Computed values

| Compound | Space group | System | Method | Remark | Result | experiment |
|---|---|---|---|---|---|---|
| W2Mo | Fmmm | - | r2SCAN | - | shear modulus 150 GPa; Young's modulus 387 GPa; Poisson ratio 0.29; density 16.2 g/cm³; hydrostatic bulk modulus 304 GPa; universal anisotropy index 0.07 | - |
| FeBON | P4/nmm | - | r2SCAN | - | largest spin moment within a sphere 1.96 μB | - |
| RbInP2O7 | P21/c | - | r2SCAN | - | electrons per atom (filled shells, P 3p) 1.1; band centre from the valence band top (filled shells, P 3p) -5.03 eV; electrons per atom (filled shells, O 2p) 5.0; band centre from the valence band top (filled shells, O 2p) -2.60 eV | - |
| C8H7CoN3O2S2 | P-1 | - | r2SCAN+rVV10 | - | nearest neighbours (C–H) 1.08 Å; nearest neighbours (C–N) 1.17 Å; nearest neighbours (C–O) 1.33 Å; nearest neighbours (O–N) 1.34 Å; nearest neighbours (C–S) 1.63 Å; nearest neighbours (Co–N) 1.98 Å | - |
| CaTi2Pt2 | I4/mmm | - | r2SCAN | - | mean Bader charge (Ca) 1.42 e; mean Bader charge (Ti) 1.40 e; mean Bader charge (Pt) -2.11 e | - |
| LaNi2Zn10 | Fmmm | - | r2SCAN | - | field gradient Vzz (La) -9.42 ×10²¹ V/m²; field gradient's asymmetry (La) 0.83; quadrupole coupling size (La) 46.9 MHz; highest NQR line (La) 9.31 MHz; field gradient Vzz (Ni) -2.10 ×10²¹ V/m²; field gradient's asymmetry (Ni) 0.63 | - |
| SrGe(BO3)2 | R-3 | - | r2SCAN | without LO-TO splitting | highest zone-center phonon frequency 1246 cm⁻¹ | - |
| Ba3In2O6 | I4/mmm | - | HSE06 | - | theoretical band gap 2.10 eV | band gap = 2.8 eV (tetragonal, powder) |
| Zr2PtSi2 | C2/m | - | r2SCAN | - | ratio of the second-greatest to the greatest of the three principal plasma energies 0.89; share of sunlight that a flat surface absorbs 47 %; transmittance of daylight through a film 10 nm thick 24 %; plasmonic quality −ε1/ε2 at 633 nm 0.00; reflectance at 633 nm 51 %; contrast of the reflectance between polarisations at 633 nm 9 points | - |
| Sr4CuO5 | R-3m | - | r2SCAN | - | formation energy -2.42 eV per atom | - |
| MgNi2Sn2 | Pmmn | (100) surface, no spin | r2SCAN | - | surface energy 1.12 J/m² | - |
| ordered K0.5Li0.5CuBr2 | I222 | +0.5% uniaxial strain along [010] | HISS | - | lowest optical phonon at the zone centre (negative if imaginary) 30.99 cm⁻¹ | - |